Computed values

Q: What does HSE06 give for NbIrGe [P-6m2]?
A: The computed band gap is 0.00 eV.

Q: What does PBEsol+DMFT give for Ru9Co [P-6m2]?
A: The computed band gap is 0.00 eV.

Q: What does GW (G₀W₀@PBEsol) give for ordered In0.6Al0.4P [R3m] (-3% biaxial strain in the (11-20) plane)?
A: The computed band gap is 1.13 eV.
In the lab, In0.6Al0.4P (alloy, P63mc) shows a band gap of 2.23 eV (nanostructure, 300 K, photoluminescence).

Q: What does HSE06 give for CaSnN2 [Pna21]?
A: The computed band gap is 2.47 eV.
Experimentally, CaSnN2 (R-3m) has a band gap of 2.3 eV (UV-vis diffuse reflectance).

Task: estimate the HSE12 result for Ag2ZnSiO4 [Pc] (+1% uniaxial strain along [001], other dimensions held).
Answer: computed band gap 2.74 eV

Task: estimate the LDA (VWN) result for antifluorite Rb2O [Fm-3m].
Answer: computed band gap 1.27 eV

Task: estimate the r2SCAN result for Ba3As2 [P-3m1].
Answer: computed band gap 0.59 eV

Q: What does HSE06 give for chalcopyrite BeSiN2 [I-42d] (+2% biaxial strain in the (110) plane)?
A: The computed band gap is 4.88 eV.

Q: What does HSE06 give for AgGaGeTe4 [I-4]?
A: The computed band gap is 1.15 eV.

Q: What does r2SCAN give for Ba2ZrNbO6 [R-3m]?
A: The computed band gap is 0.27 eV.

Q: What does PBEsol give for CdSm2Y [P4mm]?
A: The computed band gap is 0.00 eV.

Q: What does B3PW91 give for AgGa3As2Te2 [P-4m2]?
A: The computed band gap is 0.95 eV.

Task: estimate the PBEsol result for Sr2Ru4Si3Ge [Amm2] (at 10 GPa).
Answer: computed band gap 0.00 eV

Q: What does HSE06 give for CaMg2Cu2Ge2 [R-3m]?
A: The computed band gap is 0.00 eV.

Task: estimate the r2SCAN result for YRh6Ge4 [P-6m2].
Answer: computed band gap 0.00 eV

Q: What does DD-RSH-CAM give for SrSbAsO6 [P312] (+4.5% shear strain between [1-100] and [0001])?
A: The computed band gap is 6.89 eV.

Task: estimate the HSE06 result for MgZnGe2O6 [C2/c].
Answer: computed band gap 4.39 eV

Q: What does HSE06 give for Ce2ZrS5 [Pnma]?
A: The computed band gap is 1.72 eV.

Task: estimate the HSEsol result for Mn6GaGe [P4/mmm] (-1% biaxial strain in the (100) plane).
Answer: computed band gap 0.00 eV

Task: estimate the PBEsol result for ordered AgBr0.75I0.25 [Pm-3m].
Answer: computed band gap 0.35 eV
Measurements on AgBr0.75I0.25 (alloy, Fm-3m) find a band gap of 2.45 eV (4.2 K, analysis of the indirect optical absorption edge).

Q: What does HSE06 give for ZnBe3Se4 [P-43m]?
A: The computed band gap is 3.56 eV.

Task: estimate the HSE06 result for SrPd2P3 [P21/c].
Answer: computed band gap 0.57 eV

Task: estimate the HSE06 result for InSb3(PO4)6 [Pc].
Answer: computed band gap 4.91 eV

Task: estimate the PBEsol result for Ni3Ga2Al [P4/mmm].
Answer: computed band gap 0.00 eV

Task: estimate the HSE06 result for γ-Bi2MoO6.
Answer: computed band gap 3.21 eV
When it is measured, the band gap is 2.7 eV (aurivillius).

Task: estimate the LDA result for WZrS2Se2 [P3m1] (+1.6% biaxial strain in the (0001) plane).
Answer: computed band gap 0.00 eV

Q: What does HSE06 give for CaThBr6 [C2/m]?
A: The computed band gap is 4.81 eV.

Task: estimate the HSE06 result for Sn2Pt2S3Se5 [Pm] (on the lattice of Ti2Pt2S3Se5).
Answer: computed band gap 0.97 eV

Q: What does HSE06 give for PbNi(SeO4)2 [R-3]?
A: The computed band gap is 4.94 eV.

Task: estimate the HSE06 result for C18H14Br4N2O6 [P-1].
Answer: computed band gap 2.93 eV

Q: What does HSE06+D3 give for HfSnPtSe6 [R3] (at 4 GPa)?
A: The computed band gap is 0.87 eV.

Q: What does WC give for ordered Ge0.5Sn0.5O2 [Cc]?
A: The computed band gap is 2.69 eV.